At the HSE06 level, C4H6CuO6 (P21/c) shows a calculated E_gap of 4.25 eV.
According to LDA, C14H14Cl2HgN2O (P-1) (at 3 GPa) has a volume per atom of 8.8 Å^3/atom. As measured, C14H14Cl2HgN2O (P-1) at ambient pressure has a volume of 11.55 Å³/atom (293 K, diffraction).
At the HSE06 level, Re on the Ta site in baddeleyite-type TaNO (1 in every 8 substituted) shows a calculated largest energy gap near the Fermi level of 1.848 eV, a calculated gap between the highest occupied and lowest unoccupied levels of 1.848 eV, a net spin magnetization integrated over the cell of 2 μB and a maximum atom-resolved spin moment of 1.634 μB. Measurements on undoped TaNO (P21/c) find a band gap of 2.5 eV.
According to r²SCAN, hexagonal Sn2Ga3IrSc3 (P-62m) has an unscreened free-electron (Drude) plasma energy of 2.96 eV, a minimum unscreened ħω_p over polarizations of 2.90 eV, a lowest bulk plasmon energy of 14.98 eV, a solar absorptivity of the opaque material of 50 %, a light transmittance τ_v of a 10 nm layer of 20 % and a spectral width of the hyperbolic regime of 0.00 eV.
At the r²SCAN level, monoclinic Ga2Au6Cu (C2/m) shows an average interband ε₂ between 800 and 2500 nm of 39.
According to r²SCAN, monoclinic NbRhO4 (P2/c) (300 K) has a lattice contribution to the thermal conductivity of 14 W/(m·K), an isotopically pure κ_ph of 14 W/(m·K), a lattice thermal conductivity including grain-boundary scattering (100 nm grains) of 8.4 W/(m·K), a thermal diffusivity of the lattice of 5.2 mm²/s, a constant-volume volumetric heat capacity ρc_v of 2.78 MJ/(m³ K) and an anharmonic phonon linewidth as a percentage of phonon frequency (weighted by heat capacity) of 1.4.
At the r2SCAN+U level, orthorhombic CuCsBrF2 (Cmcm) shows a magnitude of C_Q(Cu) of 67.0 MHz, a highest Cu NQR frequency of 33.5 MHz, an electric field gradient (EFG) V_zz at bromine nuclei of -21.0 ×10²¹ V/m², a bromine electric field gradient (EFG) asymmetry parameter of 0.15, a magnitude of C_Q(Br) of 157 MHz and a highest Br NQR frequency of 78.7 MHz.
At the HSE06 level, a missing O atom in rhombohedral BiScB2O6 (R-3) (remark: further charges may be stable) shows a charge-state transition level (+2/0) referenced to the VBM of 3.34 eV and a charge-state transition level (+2/0) under the CBM of 1.78 eV.
According to r2SCAN + SOC, electron carriers in monoclinic Cu2Te2Se5 (C2/m) (remark: The undoped crystal's own electrons and holes change the coefficient by 10 μV/K or more up to 10²⁰ per cm³ at 300 K, up to 10²¹ at 600 K and up to 10²¹ at 900 K, and the second set's often at heavier doping and lower temperature too. Those values, of which some even have their sign reversed, hang on the overlap, and on giving electrons and holes the same relaxation time. r2SCAN can close a real gap) has a maximum power factor divided by relaxation time at 300 K of 5.6 ×10¹⁰ W/(m K² s), a maximum power factor divided by relaxation time at 600 K of 6.4 ×10¹⁰ W/(m K² s) and a maximum power factor divided by relaxation time at 900 K of 6.1 ×10¹⁰ W/(m K² s).
At the PBEsol level, tetragonal BiYLa (I4/mmm) shows a wavenumber of the lowest-lying optical phonon at the Brillouin zone centre (negative if imaginary) of 53.96 cm⁻¹.
At the r2SCAN+rVV10 level, orthorhombic TaC2H6TeCl5 (Cmc2_1) shows an average Ta Bader charge of 2.48 e, an average C Bader charge of -0.37 e, an average H Bader charge of 0.08 e, an average Te Bader charge of 0.56 e and an average Cl Bader charge of -0.56 e.
At the HSE06 level, monoclinic CrSbS4 (C2/m) shows a calculated minimum direct band gap of 1.45 eV and a calculated band gap with SOC of 0.87 eV.